Simulation summary

InAs (space group P4₂/mnm)
functional: r2SCAN+rVV10
atomic volume: 30 Å3/atom
observed: InAs (F-43m): volume 27.79 Å³/atom (diffraction)

Zr₂FeGa₃ (space group P6₃/mmc)
functional: DFT-r2SCAN
ρλ along the worst axis: 41.4 ×10⁻¹⁶ Ω m²

Au6SnGe2 (space group C2/m)
functional: DFT-r2SCAN
density of states at the Fermi energy including spin-orbit interaction: 0.33 per eV per atom

CsCl, Schottky pair, CsCl-type
functional: RPA+ on HSE06's orbitals
remark: not checked against measurements
formation energy for non-interacting defects with full formal charges: 1.47 eV

ZnInRhO₄ (space group Imma)
functional: r2SCAN shifted to the HSE06 gap
a-axis refractive index at 589 nm: 2.28
refractive index n_b at 589 nm: 2.25
refractive index along the c axis at 589 nm: 2.21

Ru₅Rh₇ (space group Cmmm)
functional: DFT-r2SCAN
ε_2^inter(3 eV): 19
ε_2^inter(5 eV): 4.0

Y₂Ni₃Ga₆ (space group P6̄2m)
functional: DFT-r2SCAN
N_4d(E_F) of Y in states/(eV·Y atom): 0.63
N_3d(E_F) of Ni in states/(eV·Ni atom): 0.48
N_4s(E_F) of Ga in states/(eV·Ga atom): 0.040
N_4p(E_F) of Ga in states/(eV·Ga atom): 0.37

TiRu₃ (space group Pm3̄m)
functional: DFT-HSE06
density of states within about 0.2 eV of the Fermi energy: 0.761 states/eV per atom
average Fermi velocity: 6.875 10⁵ m/s